[MS1] La1 O4 Ta1 [Pbca, No. 61], +2.4% biaxial strain parallel to (001): calculated band-gap energy = 3.2 eV
[HSEsol] ordered Mg0.25Hg0.25Cd0.5Se [I-42m, No. 121]: mean atomic volume = 28 Å^3/atom
[r2SCAN+rVV10] cubic AlAs(110)/rhombohedral Sb2Te2Se(0001) interface: work of separation = 0.223 J/m^2, closest atomic contact across the interface = 2.96 Å, interface dipole potential = 0.360 eV
[DFT-HSE06] coloradoite (HgTe), Hg-site Sb (Sb_Hg), 12.5% Sb doping: calculated E_LUMO − E_HOMO = 0.000 eV
[r2SCAN+rVV10] Nb1 Se3 [P21/m, No. 11] (remark: metallic, and in good metals electrons carry most of the heat): B/G = 1.89, longitudinal wave velocity = 3.80 km s⁻¹, shear sound velocity = 2.12 km s⁻¹, average speed of sound = 2.36 km s⁻¹, Debye temperature θ_D = 253 K, theoretical minimum κ_L = 0.58 W/(m K)
[DFT-HSE06] amorphous tungsten-oxygen (25 at.% W and 75 at.% O), W-site Re (Re_W), site-averaged (remark: this method failed its lab check; a learned potential made the glass): ε(+1/0) − E_v = 2.58 eV, E_c − ε(+1/0) = 1.19 eV, ε(0/−1) − E_v = 3.30 eV, E_c − ε(0/−1) = 0.47 eV
[r2SCAN+U] ScMoO5 [C2/c] (remark: the magnetic order is undecided): maximum local magnetic moment = 0.81 μ_B, saturation magnetisation μ_0M_s = 0.10 T, ferromagnetic stabilization energy relative to the lowest competing magnetic order = 0.0 meV per magnetic atom
[an estimate of Ce³⁺'s light (PBEsol ΔSCF and a learned potential's force constants, scaled to measurement)] La2 O5 Si1 [P21/c, No. 14]: estimated Ce³⁺ 5d→4f emission energy = 3.40 eV
[rSCAN] Al1 Mo2 Sb3 [P-4m2, No. 115]: formation energy from the elements = 0.0 eV atom⁻¹
[HISS] Ge3 Pu1 [Pm-3m, No. 221] (remark: not the ground state): density of states N(E) averaged over approximately E_F ± 0.2 eV = 0.571 states/eV per atom, spin polarization near the Fermi level = 23.49 %, largest local magnetic moment (spin contribution) = 4.637 μ_B
[r2SCAN+U] Fe1 O24 P6 Sn3 [R3, No. 146]: T_C = 27 K, mean-field estimate of the ordering temperature = 34 K, Curie–Weiss θ = 34 K, magnon band width = 3.0 meV
[DFT-r2SCAN] In2 Pt1 Rh3 Y2 [P3m1, No. 156]: 5s orbital population per In atom (occupied states) = 1.2, normalized first moment of the occupied In 5s projected density of states about E_F = -6.11 eV, 5p orbital population per In atom (occupied states) = 2.0, normalized first moment of the occupied In 5p projected density of states about E_F = -3.07 eV
[r2SCAN+rVV10] monoclinic Cu2GeS3(010)/monoclinic Lu2SiO5(20-1) interface: work of separation = 0.82 J/m^2, closest atomic contact across the interface = 1.78 Å, interface dipole potential = 1.61 eV
[r2SCAN+rVV10] C5H12N8O8 [I-4, No. 82]: 2p orbital population per C atom (occupied states) = 2.9, band center ε_2p − E_VBM of occupied C states = -4.74 eV, 1s orbital population per H atom (occupied states) = 0.6, band center ε_1s − E_VBM of occupied H states = -5.64 eV, 2p orbital population per O atom (occupied states) = 4.4, band center ε_2p − E_VBM of occupied O states = -2.70 eV
[DFT-r2SCAN] Cu1 Pt2 [Cmcm, No. 63]: intensity reflection coefficient at 450 nm = 64 %, intensity reflection coefficient at 550 nm = 70 %, intensity reflection coefficient at 633 nm = 74 %, intensity reflection coefficient at 650 nm = 74 %
[r2SCAN+rVV10] Ba1 Np1 Rb2 S4 [P2/m, No. 10]: mean atomic volume = 31 Å^3/atom
[DFT-HSE06] Hf1 Pt1 Si1 [F-43m, No. 216]: calculated band-gap energy = 1.8 eV
[DFT-HSE06] Al1 N1, N-site C next to N-site C (C_N–C_N) (remark: C_N–C_N(+4) may not be converged; shallow levels aren't counted): max. stable charge state = 4 e
[a search for surface states (r2SCAN)] chalcopyrite ZnSiAs2, face: (1 0 2): calculated total extent of surface states into the band gap = 0.81 eV, calculated extent of occupied surface states into the band gap = 0.00 eV, calculated extent of unoccupied surface states into the band gap = 0.81 eV
[r2SCAN+rVV10] C9H11O3N [P1, No. 1]: CB effective mass m_e* at 30° from the a* direction = 1.8 mₑ, m_e* (3° from [11−1]) = 2.3 mₑ, m_e* (11° from [111]) = 11 mₑ
[DFT-r2SCAN] LuScC [C2/m] (remark: the magnetic order is undecided): maximum local magnetic moment = 0.03 μ_B, saturation magnetisation μ_0M_s = 0.04 T, absolute value of the spin polarization at E_F = 32 %
[r2SCAN+rVV10] CsHf2Zr2N5 [P-3m1]: formation energy from the elements = -1.7 eV atom⁻¹
[DFT (LDA)] BaSrCa2P2O [I4mm], -0.5% uniaxial strain along [001]: calculated band-gap energy = 0.5 eV
[rVV10] Mg1 Pd2 Zr1 [Fm-3m, No. 225]: density of states N(E) averaged over approximately E_F ± 0.2 eV = 0.684 states/eV per atom, mean magnitude of the group velocity on the Fermi surface = 4.946 10⁵ m/s
[DFT-HSE06] Rb4La3UTe8 [R-3m]: calculated band-gap energy = 1.4 eV
[DFT-r2SCAN] Al1 Mn1 Mo1 [I4mm, No. 107]: ρ = 6.81 g/cm3
[DFT-r2SCAN] Li4HfIrO6 [C2]: 5d orbital population per Hf atom (occupied states) = 1.8, band center ε_5d − E_VBM of occupied Hf states = -4.89 eV, 5d orbital population per Ir atom (occupied states) = 6.7, band center ε_5d − E_VBM of occupied Ir states = -3.69 eV, 2p orbital population per O atom (occupied states) = 5.1, band center ε_2p − E_VBM of occupied O states = -3.89 eV
[DFT-r2SCAN] Nb3Si [I-4], at 600 K (remark: metallic, and in good metals electrons carry most of the heat; the lattice part leaves out scattering by electrons, so may be too high): grain-interior phonon thermal conductivity parallel to a at 100 nm grain size = 2.1 W/(m K), lattice thermal conductivity along the b axis within a single 100 nm grain = 2.1 W/(m K), single-grain lattice thermal conductivity κ_l (c axis, 100 nm grain) = 3.0 W/(m K)
[DFT-r2SCAN] Ga2 O9 Rh4 [P-3c1, No. 165], temperature: 300: lattice thermal conductivity along the most conductive direction at room temperature (BTE, r2SCAN) = 26.49 W/(m K), average LTC at room temperature excluding isotope scattering, from r2SCAN Boltzmann transport calculations = 25.40 W/(m K), proportion of heat-carrying phonon scattering due to four-phonon interactions in an r2SCAN BTE calculation at room temperature = 3.2 %, Λ_50 at room temperature (phonon BTE, r2SCAN) = 159.1 nm, lattice thermal conductivity κ_a at room temperature from r2SCAN BTE calculations = 26.49 W/(m K), phonon thermal conductivity along b at room temperature from r²SCAN Boltzmann transport calculations = 26.49 W/(m K)
[DFT-r2SCAN] C40 TaSi2: percentage change in lattice constant a for a volume change of 1% = 0.37, percent expansion of the c axis for 1% volume expansion = 0.26
[LAK] Cu1 Mg1 Se2 [Cm, No. 8]: density of states N(E) averaged over approximately E_F ± 0.2 eV = 0.587 states/eV per atom
[DFT-HSE06] ordered In0.25Ga0.75Sb0.75As0.25 [Pmm2, No. 25], +1.5% [100] uniaxial strain: calculated direct gap E_g,dir = 0.275 eV